DFT results

r2SCAN and r2SCAN+rVV10 run on Mo2Te3Se [P3m1] (remark: signs depend on the cell's orientation) finished: electro-optical coefficient r33 = 2.72 pm/V, electro-optical coefficient r51 = 0.16 pm/V, electro-optical coefficient r13 = 0.12 pm/V, electro-optical coefficient r22 = 0.11 pm/V
hybrid DFT (HSE06) run on ZnMgSr, (001)-oriented film, around 8 Å in thickness, indices relative to the ordered structure's axes, outermost Sr exchanged for Ca finished: near-Fermi-level density of states (DOS, window half-width ≈ 0.2 eV) = 0.572 states/eV per atom
BLYP run on vanadium disilicide [I4/mmm] finished: near-Fermi-level density of states (DOS, window half-width ≈ 0.4 eV) = 0.431 states/eV per atom
DFT (r2SCAN) run on Mn2Li14Se9 [P-3] finished: distance to the convex hull = 11 meV/atom, E_coh per atom = 3.39 eV per atom, calculated density = 3.10 g/cm^3
DFT (r2SCAN) run on Zn5La6Si [Cmmm] finished: minimum lanthanum–zinc bond distance d_min = 3.15 angstrom, minimum lanthanum–silicon bond distance d_min = 3.18 angstrom
hybrid DFT (HSE06) run on TcRbCsO4 [P2_1/m] finished: calculated smallest direct band-gap energy E_g,dir = 1.85 eV
hybrid DFT (HSE06) run on (001)-oriented Sr2BN2I surface [P2_1/m], top layer SrNI, then B, from the bulk band edges finished: surface ionization energy = 4.9 eV
r2SCAN shifted to the HSE06 gap run on HfU3Rb2O12 [R-3m] finished: refractive index at 589 nm (E ⊥ c) = 2.00, c-axis refractive index at 589 nm = 1.99
r2SCAN with HSE06 band edges run on enargite-type copper thiophosphate, vanadium-on-Cu substitution, Wyck. 2a, frac. coords. 0 0.15 0, most defect-favoring growth limit finished: E_form at the VBM (q = +2) = 0.97 eV, E_form at the VBM (q = +1) = 1.37 eV, E_form at the VBM (q = 0) = 2.82 eV, E_form at the VBM (q = -1) = 4.33 eV, E_form at the VBM (q = -2) = 6.51 eV, E_form at the VBM (q = -3) = 8.87 eV
HSE06+D3(BJ) run on C13H17I2N5O2Pt [P-1] finished: calculated band gap = 2.9 eV
DFT (r2SCAN) run on Sn3Si7 [I-4m2], under uniaxial strain of -1.5% in the [110] direction finished: lowest zone-center optical phonon frequency (negative if imaginary) = 37.42 1/cm
DFT (r2SCAN) run on ZrAu2Ge [P4/mmm] finished: ρλ along the worst axis = 40.0 ×10⁻¹⁶ Ω m²
DFT (r2SCAN) run on Sc6In2N [Fm-3m] finished: Im ε_inter at ħω = 3 eV = 10, Im ε_inter at ħω = 5 eV = 12
revPBE+D3 run on AgGdGe [P-62m] finished: formation energy = -0.7 eV per atom
DFT (r2SCAN) run on YScRhPt [P4mm] finished: R(450 nm) = 30 %, R(550 nm) = 49 %, R(633 nm) = 59 %, R(650 nm) = 61 %
HSE12s run on SnPb5SiC [I-4] finished: calculated band gap = 0.0 eV
DFT (r2SCAN) run on NiGa/AlGaAs2(001) interface finished: γ_int = 1.01 J/m^2
DFT (r2SCAN) run on Ni5O6 [C2/m] finished: atomic volume = 9 Å3/atom
hybrid DFT (HSE06) run on CuIr4Ta3 [Pmmm] finished: near-Fermi-level density of states (DOS, window half-width ≈ 0.2 eV) = 0.514 states/eV per atom, Hill shear modulus = 100.0 GPa, E_VRH = 269.1 GPa, Poisson's ratio (Hill) = 0.345, polycrystalline P-wave velocity = 4.732 km/s, polycrystalline transverse sound velocity = 2.300 km/s
DFT (r2SCAN) run on La12Cu5Sn [Immm] finished: bandgap calculated with spin–orbit coupling (SOC) = 0.00 eV
DFT (r2SCAN) run on Al5Pd6Hf [Immm] finished: ħω_p = 4.79 eV, root mean square (RMS) electron velocity on the Fermi surface = 6.01 ×10⁵ m/s, ρ_0λ product = 13.6 ×10⁻¹⁶ Ω m², minimum unscreened plasma frequency = 3.74 eV, maximum Drude plasma frequency = 5.37 eV, resistivity–mean free path product along the best axis = 11.2 ×10⁻¹⁶ Ω m²
DFT (PBEsol) run on tellurium dioxide [C2] (remark: without LO-TO splitting) finished: highest-frequency Γ mode without LO–TO splitting = 716 1/cm; vs observed: TeO2 (P43212): highest zone-centre phonon = 786 cm⁻¹ (single crystal, 85 K, Raman scattering)
r2SCAN with HSE06 band edges run on strontium cyanate [R3c], V_N defect, 18b lattice site, (x, y, z) = (0.04, 0.13, 0.38), host decomposition phases as chemical reservoirs finished: formation energy (E_F = E_g/2) = 1.77 eV
DFT (r2SCAN) run on Zr2HfSc9 [P4/mmm] finished: relative change in magnetic moment per unit volumetric strain, (dM/M)/(dV/V) = 1.29, bulk modulus = 61.9 GPa